Formula	Space group	Case	lab value	Functional	Remark	Computed band gap [eV]
Si7C5Ge2	R3m	at 2 GPa	-	rVV10	-	0.00
Hg3Zn3Se4Te2	Cm	+1.6% biaxial strain in the (100) plane	-	DFT-HSE06	-	0.67
C10H14O4Pt	P-1	at 2 GPa	-	r2SCAN+D3(BJ)	-	2.48
SnZrO4	C2/m	-	-	DD-RSH-CAM	-	6.74
WFr2OCl5	I4mm	+2% biaxial strain in the (001) plane	-	HSE12	-	0.00
TiSiO4	I41/amd	-	-	DFT-HSE06	-	4.44
MnHfAs2	P-3m1	-	-	DFT-r2SCAN	-	0.00
C5H4N2O3S2	P-1	-	-	HSE06+D3	-	3.25
Zn2Gd2SbAsO2	P4mm	-	-	DFT-HSE06	-	1.19
W2GdFrO8	C2/c	-	-	DFT-HSE06	-	4.91
AlInAsSb	Pmm2	-	-	GW (G₀W₀@HSE06)	-	1.06
Ga4Mn	Im-3m	+3% shear strain between [110] and [001]	unstrained Ga4Mn (Im-3m): band gap 0 eV (a metal, no gap)	rVV10	not the ground state	0.00